Simulation summary

formula & symmetry & functional & remark & mean linear thermal expansivity at 300 K [ppm/°C] & Gruneisen gamma at 300 K & Cp(300 K) [J/(mol K)] & entropy at 298.15 K [J/(mol K)] & experiment \\
\hline
Li2HF & C2/m, No. 12 & PET-OMAD-S (machine-learned potential) & doubtful & 35.55 & 1.581 & 69.64 & 52.80 & - \\
hexagonal-diamond germanium (Ge) & P6_3/mmc, No. 194 & r²SCAN & - & 5.437 & 0.699 & 23.08 & 31.43 & Ge (Fd-3m): linear thermal expansion coefficient = 5.7 10⁻⁶/K (300 K), Grüneisen parameter = 0.77 (298 K, heat capacity taken from Debye model, expansion and bulk modulus), heat capacity = 23.3 J/(mol K) (298.15 K, evaluated compilation); Ge (cubic, Fd-3m): standard entropy = 31.09 J/(mol K) (298.15 K) \\